First-principles data

Compound  Space group  System  experiment  Functional  Remark  Result
Ca6N3I2Cl  P-3m1  -  -  DFT-r2SCAN  -  heat of formation -1.52 eV per atom
K3Au3Sb2  R-3m  K on Au's site  -  r2SCAN+rVV10 with HSE06 band edges  -  charge-state transition level (+/0) referenced to the VBM 0.16 eV; charge-state transition level (+/0) under the CBM 1.23 eV
ordered Hg0.5Cd0.5Te0.5S0.5  #160  -  -  r2SCAN+rVV10  -  EFG V_zz (Cd) 2.42 ×10²¹ V/m²; asymmetry parameter of the electric field gradient at Cd 0.00; EFG V_zz (Te) 3.37 ×10²¹ V/m²; asymmetry parameter of the electric field gradient at Te 0.00; EFG V_zz (S) 0.36 ×10²¹ V/m²; asymmetry parameter of the electric field gradient at S 0.00
Ca2GaBi4  I4/mmm  -  -  r2SCAN+rVV10  -  reflectance at a wavelength of 450 nm 69 %; reflectance at a wavelength of 550 nm 73 %; reflectance at a wavelength of 633 nm 73 %; reflectance at a wavelength of 650 nm 73 %
BaCuAs  #109  S replacing As, 1 in 10  -  DFT-HSE06  -  energy of substitution -0.32 eV
ScCuAg2  I-4m2  -  -  DFT-r2SCAN  -  DOS at E_F 0.40 per eV per atom
WMnFeAl  #216  +1% biaxial strain in the (001) plane  -  DFT-HSE06  -  lowest zone-center optical phonon frequency (negative if imaginary) 177.0 cm-1
La3Pd  #62  -  -  DFT-r2SCAN  -  EFG V_zz (Pd) 10.5 ×10²¹ V/m²; asymmetry parameter of the electric field gradient at Pd 0.00; magnitude of the Pd quadrupole coupling constant 168 MHz; Pd NQR frequency ν_NQR (highest line) 50.4 MHz
L12 Fe3Ga  #221  -  Fe3Ga (Fm-3m): ordered moment = 1.5 μB (for Fe, 298 K, site A)  HSEsol  -  mean density of states in a window of roughly ±0.4 eV centred on E_F 0.484 states/eV per atom; electron spin polarization in an energy window around E_F -47.29 %; largest on-site spin moment 2.883 μ_B
Sb4Te3  R-3m  at 300 K  -  r2SCAN+rVV10  metallic, and in good metals electrons carry most of the heat; the lattice part leaves out scattering by electrons, so may be too high  phononic part of the thermal conductivity 1.6 W/m·K; κ_L (isotopically pure) 1.6 W/m·K; lattice thermal conductivity κ_L for 100 nm grains 1.4 W/m·K; thermal diffusivity of the lattice 1.3 mm²/s; volumetric specific heat at constant volume 1.26 MJ/(m³ K); heat-capacity-weighted relative anharmonic linewidth (% of phonon frequency) 2.5
chalcopyrite CdGeAs2  -  holes  -  HSE06 + SOC  -  Seebeck coefficient S at T = 300 K and doping concentration 1e+18 cm⁻³ 319 μV/K; Seebeck coefficient S at T = 300 K and doping concentration 1e+19 cm⁻³ 167 μV/K; Seebeck coefficient S at T = 300 K and doping concentration 1e+20 cm⁻³ 84 μV/K; Seebeck coefficient S at T = 300 K and doping concentration 1e+21 cm⁻³ 36 μV/K
CoRh2IrO8  #10  -  -  r2SCAN+U  -  heat of formation -1.05 eV per atom
Cu2HgSiS4  Pmn21  -  -  DFT-r2SCAN  -  EFG V_zz (Cu) 1.27 ×10²¹ V/m²; asymmetry parameter of the electric field gradient at Cu 0.51; magnitude of the Cu quadrupole coupling constant 6.76 MHz; Cu NQR frequency ν_NQR (highest line) 3.52 MHz; EFG V_zz (Si) 0.184 ×10²¹ V/m²
Rh2NbIn  P4/mmm  -  -  DFT-r2SCAN  -  ε_2^inter(0.5 eV) 27; ε_2^inter(0.75 eV) 31; ε_2^inter(1 eV) 31; ε_2^inter(1.25 eV) 34; ε_2^inter(1.5 eV) 30; ε_2^inter(2 eV) 25
Ni3S2  #63  -  -  DFT-r2SCAN  -  44 component of the elastic stiffness tensor in Voigt notation 55.0 GPa; 55 component of the elastic stiffness tensor in Voigt notation 55.7 GPa; 66 component of the elastic stiffness tensor in Voigt notation 30.6 GPa
L21 Co2TaGa  -  -  volume = 12.99 Å³/atom (diffraction)  DFT-r2SCAN  -  volume per atom 12.9 Å³ per atom
BiAuO2  #15  -  -  r2SCAN, of the electrons alone, at long wavelengths  -  optical anisotropy Δn 0.634; index of refraction 2.538
TmCuSn  #194  -  -  r2SCAN + SOC  The undoped crystal's own electrons and holes change the coefficient by 10 μV/K or more up to 10²¹ per cm³ at 300 K, up to 10²¹ at 600 K and up to 10²¹ at 900 K, and the second set's often at heavier doping and lower temperature too. Those values, of which some even have their sign reversed, hang on the overlap, and on giving electrons and holes the same relaxation time. r2SCAN can close a real gap. In the DFT code and without spin-orbit coupling, HSE06 gives these bands no gap  intrinsic charge-carrier density (n_i, 300 K) 1.7e+21 per cm³; intrinsic charge-carrier density (n_i, 600 K) 1.8e+21 per cm³; intrinsic charge-carrier density (n_i, 900 K) 1.8e+21 per cm³
CsRbBeI4  #11  -  -  r2SCAN+rVV10  -  effective mass of electrons in the [10−1] direction 0.33 m_e; conduction-band effective mass along b 0.39 m_e; m_e* at 24° from [101] 0.41 m_e
SrMgBiH  #129  -  -  DFT (LDA)  -  lowest zone-center optical phonon frequency (negative if imaginary) 64.91 cm-1
WC (10-10) [P-6m2] on a Cu2GeTe3 (010) [Imm2] substrate  -  -  -  r2SCAN+rVV10  -  interfacial work of separation 1.43 J/m2; minimum interfacial distance 2.01 Å; contact potential difference 0.80 eV
CuAlSnSe4  #82  N replacing Se  -  DFT-HSE06  further charges may be stable  charge-state transition level (0/-) referenced to the VBM 0.62 eV; charge-state transition level (0/-) under the CBM 0.97 eV
Cu2ZnFeAl3Te8  P-421m  (001) surface  -  r2SCAN+rVV10  -  surface formation energy 0.43 J/m2
CePd2Sn3  #57  -  -  DFT-r2SCAN  -  Ce-site μ_spin magnitude (incl. SOC) 1.03 μ_B